Computed values

Compound & Symmetry & Case & Method & Remark & Result & experimental value \\
\hline
body-centered cubic Mo & - & - & TASK & - & DOS within ~0.2 eV of EF 0.552 states/eV per atom; average electron speed at the Fermi level 8.715 10⁵ m/s & - \\
L10 CoPt & - & [110] axis strained by +2.4%, remaining dimensions unchanged & BLYP & - & DOS within ~0.2 eV of EF 1.175 states/eV per atom; average electron speed at the Fermi level 3.659 10⁵ m/s; spin polarization near the Fermi level -67.32 %; maximum local spin moment 1.979 μ_B & CoPt (P4/mmm): ordered moment = 1.7 μB (for Co, on a powder) \\
NiCoO₂ & R-3m & - & MS-PBEl & - & DOS within ~0.2 eV of EF 0.213 states/eV per atom; average electron speed at the Fermi level 3.963 10⁵ m/s & - \\
Fe2Te & P-3m1 & sheet, 1 layer & rVV10 & - & DOS within ~0.2 eV of EF 1.022 states/eV per atom; spin polarization near the Fermi level -33.16 %; maximum local spin moment 2.150 μ_B; μ_orb of the most magnetic element 0.044 μ_B & - \\
Ti₃PbO & Pm-3m & - & HSE06 & - & DOS within ~0.2 eV of EF 0.341 states/eV per atom; spin polarization near the Fermi level -17.20 %; maximum local spin moment 0.979 μ_B & - \\
HfTi3Zn2 & P4mm & on the lattice of HfTi3Cu2 & OFR2 & - & DOS within ~0.2 eV of EF 0.913 states/eV per atom & - \\
Ba3Au2Ge4 & - & (001) film, about 9 Å thick (on the ordered crystal's own axes), with Ca for the outermost Ba & HSE06 & - & DOS within ~0.2 eV of EF 0.530 states/eV per atom & - \\
Au₃In & Pmmn & - & HSE06 & - & DOS within ~0.2 eV of EF 0.249 states/eV per atom & - \\
AlNiP & P4/nmm & - & r2SCAN & - & DOS within ~0.2 eV of EF 0.103 states/eV per atom; direction-averaged Drude plasma frequency 1.778 eV; intraband plasma frequency ωp (E ∥ ab) 1.795 eV; Drude plasma energy ħω_p along the c axis 1.743 eV; direction-averaged ρλ 71.69 10⁻¹⁶ Ω m²; product of resistivity and electron mean free path in the ab plane 74.40 10⁻¹⁶ Ω m² & - \\
La₂Cu₂Zn & Immm & - & BLYP & - & DOS within ~0.2 eV of EF 0.849 states/eV per atom & - \\
RbCd₅ & P6/mmm & - & r2SCAN & - & DOS within ~0.2 eV of EF 0.406 states/eV per atom; direction-averaged Drude plasma frequency 5.431 eV; intraband plasma frequency ωp (E ∥ ab) 4.148 eV; Drude plasma energy ħω_p along the c axis 7.355 eV; direction-averaged ρλ 16.09 10⁻¹⁶ Ω m²; product of resistivity and electron mean free path in the ab plane 24.11 10⁻¹⁶ Ω m² & - \\
NbW₂Mo₃ & Cmmm & (010) face, 9.5 Å thick layer & r2SCAN & - & DOS within ~0.2 eV of EF 1.396 states/eV per atom & - \\
Co₄Pt₃Mn₂ & C2/m & (001) biaxial strain, ε = -2.4% & r2SCAN & - & DOS within ~0.2 eV of EF 0.594 states/eV per atom; spin polarization near the Fermi level -47.72 %; maximum local spin moment 3.814 μ_B & - \\
W₂MnPtNi₂ & P4mm & - & LAK & not the ground state & DOS within ~0.2 eV of EF 0.552 states/eV per atom; spin polarization near the Fermi level 0.55 %; maximum local spin moment 3.754 μ_B & - \\
ScCuAl₄Ge₂ & R-3m & under +3.6% shear between [0001] and [11-20] & HISS & - & DOS within ~0.2 eV of EF 0.140 states/eV per atom; total energy per atom referenced to zero strain 4.681 meV atom⁻¹; τ 2.335 GPa & - \\
ordered AuIn₀.₅Al₁.₅ & P-4m2 & - & HSE06 & - & DOS within ~0.2 eV of EF 0.273 states/eV per atom & - \\